compound  space group  theory  remark  result  measured
monoclinic Ca5MgTe6  C2/m  r2SCAN+rVV10  -  band gap pressure coefficient -66.5 meV/GPa; calculated bandgap volume deformation potential α_V 2.86 eV; calculated a_V (lowest direct gap) 1.41 eV; bulk modulus under hydrostatic loading 42.9 GPa  -
tetragonal O6Sr3Y2  I4/mmm  r2SCAN  -  band gap pressure coefficient 60.7 meV/GPa; calculated bandgap volume deformation potential α_V -5.78 eV; calculated a_V (lowest direct gap) -4.25 eV; bulk modulus under hydrostatic loading 95.3 GPa  -
α-ZnC2O4·2H2O  -  r2SCAN+rVV10  -  band gap pressure coefficient -60.0 meV/GPa; calculated bandgap volume deformation potential α_V 1.36 eV; calculated a_V (lowest direct gap) 1.28 eV; bulk modulus under hydrostatic loading 22.6 GPa  -
LiTaOsSn  F-43m  r2SCAN  -  band gap pressure coefficient -2.8 meV/GPa; calculated bandgap volume deformation potential α_V 0.52 eV; calculated a_V (lowest direct gap) -1.25 eV; bulk modulus under hydrostatic loading 188 GPa  -
tetragonal CaGa2Te4  I422  r2SCAN+rVV10  -  band gap pressure coefficient -90.5 meV/GPa; calculated bandgap volume deformation potential α_V 2.80 eV; calculated a_V (lowest direct gap) 1.27 eV; bulk modulus under hydrostatic loading 30.9 GPa  -
triclinic MgMnNiO12Ti4Zn  P1  r2SCAN+U  -  band gap pressure coefficient -18.9 meV/GPa; calculated bandgap volume deformation potential α_V 3.46 eV; calculated a_V (lowest direct gap) 3.39 eV; logarithmic derivative of the magnetic moment with respect to volume 0.06; bulk modulus under hydrostatic loading 183 GPa  -
FeCl3  P312  r2SCAN+U+rVV10  -  band gap pressure coefficient -46.0 meV/GPa; calculated bandgap volume deformation potential α_V 0.81 eV; calculated a_V (lowest direct gap) 0.72 eV; logarithmic derivative of the magnetic moment with respect to volume 0.04; bulk modulus under hydrostatic loading 17.7 GPa  -
monoclinic InIrO6Sr2  C2/m  r2SCAN  -  band gap pressure coefficient -7.9 meV/GPa; calculated bandgap volume deformation potential α_V 1.24 eV; calculated a_V (lowest direct gap) 0.79 eV; logarithmic derivative of the magnetic moment with respect to volume 0.25; bulk modulus under hydrostatic loading 157 GPa  -
triclinic Bi2K4O5  P-1  r2SCAN  -  band gap pressure coefficient -7.8 meV/GPa; calculated bandgap volume deformation potential α_V 0.24 eV; calculated a_V (lowest direct gap) 0.59 eV; bulk modulus under hydrostatic loading 30.0 GPa  -
orthorhombic barium iodide  -  r2SCAN+rVV10  -  band gap pressure coefficient -139 meV/GPa; calculated bandgap volume deformation potential α_V 3.34 eV; calculated a_V (lowest direct gap) 3.34 eV; bulk modulus under hydrostatic loading 24.1 GPa  -
SrNi4O8  R-3m  r2SCAN+U  -  band gap pressure coefficient -13.9 meV/GPa; calculated bandgap volume deformation potential α_V 1.35 eV; calculated a_V (lowest direct gap) 1.35 eV; logarithmic derivative of the magnetic moment with respect to volume -0.13; bulk modulus under hydrostatic loading 96.6 GPa  -
cubic B6O13Zn4  I-43m  r2SCAN  -  band gap pressure coefficient 24.8 meV/GPa; calculated bandgap volume deformation potential α_V -5.00 eV; calculated a_V (lowest direct gap) -4.81 eV; bulk modulus under hydrostatic loading 201 GPa  bulk modulus = 196 GPa (from ultrasonic elastic constants)
rhombohedral Ca2O8Pd3  R-3m  r2SCAN  -  band gap pressure coefficient -0.2 meV/GPa; calculated bandgap volume deformation potential α_V 0.02 eV; calculated a_V (lowest direct gap) -0.19 eV; bulk modulus under hydrostatic loading 127 GPa  -
Sn2TeS3  C2/m  r2SCAN+rVV10  -  band gap pressure coefficient -63.1 meV/GPa; calculated bandgap volume deformation potential α_V 1.44 eV; calculated a_V (lowest direct gap) 0.40 eV; bulk modulus under hydrostatic loading 22.8 GPa  -
Mn7F18  P-1  r2SCAN+U  -  band gap pressure coefficient -27.3 meV/GPa; calculated bandgap volume deformation potential α_V 0.65 eV; calculated a_V (lowest direct gap) 0.60 eV; logarithmic derivative of the magnetic moment with respect to volume 0.02; bulk modulus under hydrostatic loading 23.9 GPa  -
orthorhombic lithium metasilicate  Cmc21  r2SCAN  -  band gap pressure coefficient 63.4 meV/GPa; calculated bandgap volume deformation potential α_V -5.22 eV; calculated a_V (lowest direct gap) -5.42 eV; bulk modulus under hydrostatic loading 82.4 GPa  -
Er2Ru2O7  Fd-3m  r2SCAN  4f levels left out; 4f moments left out  band gap pressure coefficient -3.9 meV/GPa; calculated bandgap volume deformation potential α_V 0.83 eV; calculated a_V (lowest direct gap) 0.84 eV; logarithmic derivative of the magnetic moment with respect to volume 0.37; bulk modulus under hydrostatic loading 216 GPa  -